First-principles data

2H-indium arsenide; r2SCAN+D3(BJ); lowest zone-center optical phonon frequency (negative if imaginary) 39.67 1/cm
HT-lithium cobalt oxide; GGA-PBEsol; lowest zone-center optical phonon frequency (negative if imaginary) 246.1 1/cm; mean phonon thermal conductivity κ_ph at a temperature of 300 K 29.26 W m-1 K-1; κ_L (⊥ c, 300 K) 39.83 W m-1 K-1; lattice thermal conductivity parallel to c (300 K) 8.121 W m-1 K-1; average κ_L at room temperature (isotopically pure) 29.74 W m-1 K-1; vs observed: thermal conductivity 4 W/(m K) (polycrystal, 280 K, steady-state)
rock-salt ytterbium monoxide; GGA-PBE; net magnetization 0.00 Bohr magnetons per atom
Os₂HfSn in Fm-3m, No. 225; r²SCAN; volumetric mass density 16.86 g/cm³; E_compound − E_competing phases 65 meV atom⁻¹; cohesive energy per atom 6.77 eV/atom
LiTl₂AgTe₂ in P-4m2, No. 115; r2SCAN+rVV10; calculated energy gap 0.84 eV
antifluorite rubidium selenide, (001) biaxial strain, ε = -1.5%; revTPSS; volume per atom 43.4 Å3/atom; vs observed: unstrained Rb2Se (Fm-3m): volume 42.97 Å³/atom (diffraction)
Tl₂MnTeO₆ in P-31c, No. 163; r2SCAN+rVV10; volumetric mass density 7.05 g/cm³; E_compound − E_competing phases -49 meV atom⁻¹; cohesive energy per atom 4.17 eV/atom
NbRh in P6₃/mmc, No. 194; r²SCAN; volume per atom 17.8 Å3/atom; vs observed: NbRh (P4/mmm): volume 15.38 Å³/atom (diffraction)